Task: estimate the DFT (LDA) result for hexagonal diamond Si (P63/mmc).
Answer: calculated band gap 0.3 eV
Measurements on it find a band gap of 1.2 eV (4-layer polytype, optical transmission).

Q: What does r2SCAN+rVV10 give for ordered MgTe$_{0.5}$S$_{0.5}$ (I$\bar{4}$2d, #122)?
A: The volume is 27 Å³/atom.

Q: What does r2SCAN+D4 give for PCl3 (R-3)?
A: The net magnetic moment is 0.0 μB/atom.

Task: estimate the DFT (r2SCAN) result for Sc3GaC (Cmcm).
Answer: density 4.02 g/cm³, energy above competing phases 110 meV/atom, cohesive energy 5.18 eV/atom and states at Fermi level 0.20 per eV per atom